Calculations on Ruddlesden–Popper Sr3Ti2O7 (I4/mmm) with r2SCAN meta-GGA yield a lattice constant a of 3.902 Å and a lattice constant c of 20.34 Å. As measured, it has a = 3.899, c = 20.308 Å (Ruddlesden-Popper n=2).

Calculations on orthorhombic TlNiO₃ (thallium nickelate) (Pnma) with r2SCAN meta-GGA yield a lattice constant a of 5.351 Å, a lattice constant b of 7.568 Å, a lattice constant c of 5.238 Å, a density of 9.742 g/cm³, a mean distance to the nearest neighbour of 2.004 Å and a shortest distance between two atoms of 1.943 Å.

With r2SCAN meta-GGA, we obtain for orthorhombic Hf₂NZr (Cmmm) (uniaxial [010] strain of +2.4%) a lattice constant a of 4.815 Å, a lattice constant b of 9.297 Å, a lattice constant c of 3.193 Å, a density of 10.74 g/cm³, a mean distance to the nearest neighbour of 2.237 Å and a shortest distance from N to its first shell of neighbours of 2.180 Å.

With r2SCAN meta-GGA, we obtain for SrIrSi (P4/nmm) a lattice constant a of 4.096 Å, a lattice constant c of 8.805 Å, a density of 6.921 g/cm³ and a mean distance to the nearest neighbour of 2.673 Å.

With OFR2, we obtain for hexagonal Laves phase zirconium dialuminide a lattice constant a of 5.263 Å and a lattice constant c of 8.701 Å. In experiments on ZrAl2 (P63/mmc), a = 5.282, c = 8.748 Å (Zn2Mg type).

Calculations on tetragonal CoCuNi₂ (P4/mmm) with GGA-PBEsol yield a lattice constant a of 2.467 Å and a lattice constant c of 6.963 Å.

Calculations on hexagonal AgAlY (P6̄m2) with r2SCAN meta-GGA yield a lattice constant a of 4.618 Å, a lattice constant c of 7.014 Å, a density of 5.736 g/cm³ and a mean distance to the nearest neighbour of 2.828 Å.

Calculations on orthorhombic CaMg₂MnSe₄ (Fmmm) with HSE06 hybrid DFT yield a lattice constant a of 5.629 Å, a lattice constant c of 11.07 Å, a density of 4.352 g/cm³ and a mean distance to the nearest neighbour of 2.724 Å.

Calculations on orthorhombic PdRb₂Se₂ (Immm) with r2SCAN meta-GGA yield a lattice constant a of 3.807 Å, a lattice constant b of 7.667 Å, a lattice constant c of 10.15 Å, a density of 4.882 g/cm³, a mean distance to the nearest neighbour of 2.904 Å and a mean distance from Pd to its 4 nearest neighbours of 2.506 Å.

Calculations on Cu on the Si site in tetragonal Co₂HfSi₂ (I4/mmm) (1/10 substitution) with r2SCAN meta-GGA yield a lattice constant a of 3.712 Å, a lattice constant c of 9.513 Å, a mean distance from the doped site to its 5 nearest neighbours of 2.312 Å and a change in volume per atom of 0.301 %.

Calculations on C15 TaV₂ with GGA-PBEsol yield a lattice constant a of 7.051 Å. Experimentally, it has a = 7.16 Å (diffraction).

Calculations on I on the Se site (site 2 of 5) in trigonal Cd₃Se₅TeZn₃ (P3m1) (1/15 substitution) with r2SCAN meta-GGA yield a lattice constant a of 4.277 Å, a lattice constant c of 20.90 Å, a mean distance from the doped site to its 4 nearest neighbours of 2.978 Å and a change in volume per atom of 3.235 %.